DFT results

When orthorhombic MnGa3 in Pnma, #62 is calculated with r2SCAN, the maximum spin moment within an atomic sphere is 2.90 μ_B, the mean spin splitting ⟨ΔEs⟩ of the filled bands (topmost 1 eV) is 0.093 eV, the avg. spin splitting (CBM to CBM + 1 eV) is 0.095 eV, the highest degree of spin polarisation of an electric current is 11 % and the energy by which the best altermagnetic configuration is favored over the best non-altermagnetic one is 8.7 meV per magnetic atom.
We ran r2SCAN on triclinic LaIrO5 in P-1, #2 and found that its maximum spin moment within an atomic sphere is 0.59 μ_B and its energy by which the best altermagnetic configuration is favored over the best non-altermagnetic one is -48 meV per magnetic atom.
We ran r²SCAN+U+rVV10 on hexagonal NH4Ti(C2O4)2·2H2O in P6422, #181 and found that its maximum spin moment within an atomic sphere is 0.72 μ_B.
We ran r²SCAN+U on monoclinic TlCoF5 in C2/c, #15 and found that its maximum spin moment within an atomic sphere is 2.62 μ_B and its energy by which the best altermagnetic configuration is favored over the best non-altermagnetic one is -1.0 meV per magnetic atom.
We ran r²SCAN+rVV10 on CsGdMnSe3 in Cmcm and found that its maximum spin moment within an atomic sphere is 6.99 μ_B and its energy by which the best altermagnetic configuration is favored over the best non-altermagnetic one is -15 meV per magnetic atom.
When monoclinic Al2V4O9 in C2/c, #15 is calculated with r²SCAN+U, the maximum spin moment within an atomic sphere is 1.51 μ_B and the energy by which the best altermagnetic configuration is favored over the best non-altermagnetic one is -5.4 meV per magnetic atom.
When rhombohedral Pb3VBr8 in R-3m, #166 is calculated with r²SCAN+U+rVV10, the maximum spin moment within an atomic sphere is 2.62 μ_B.
When monoclinic NiS3O9 in Cc, #9 is calculated with r²SCAN+U, the maximum spin moment within an atomic sphere is 1.74 μ_B, the mean spin splitting ⟨ΔEs⟩ of the filled bands (topmost 1 eV) is 0.023 eV, the avg. spin splitting (CBM to CBM + 1 eV) is 0.031 eV and the energy by which the best altermagnetic configuration is favored over the best non-altermagnetic one is 0.0 meV per magnetic atom.
We ran r²SCAN+U on monoclinic K2MnF5·H2O in P21/m, #11 and found that its maximum spin moment within an atomic sphere is 3.27 μ_B, its mean spin splitting ⟨ΔEs⟩ of the filled bands (topmost 1 eV) is 0.001 eV, its avg. spin splitting (CBM to CBM + 1 eV) is 0.00 eV and its energy by which the best altermagnetic configuration is favored over the best non-altermagnetic one is 0.0 meV per magnetic atom.
We ran r2SCAN on tetragonal CrPd12Bi3 in P4/mmm, #123 and found that its maximum spin moment within an atomic sphere is 3.57 μ_B.
When Sr2FeWO6 (P21/c) is measured, the ordered moment is 3.86 μB (for Fe, 10 K, neutron powder diffraction). When triclinic SFWO in P-1, #2 is calculated with r²SCAN+U, the maximum spin moment within an atomic sphere is 3.48 μ_B.
When monoclinic Mn24Ru5 in C2, #5 is calculated with r2SCAN, the maximum spin moment within an atomic sphere is 3.59 μ_B, the mean spin splitting ⟨ΔEs⟩ of the filled bands (topmost 1 eV) is 0.027 eV, the avg. spin splitting (CBM to CBM + 1 eV) is 0.025 eV, the highest degree of spin polarisation of an electric current is 14 % and the energy by which the best altermagnetic configuration is favored over the best non-altermagnetic one is 6.0 meV per magnetic atom.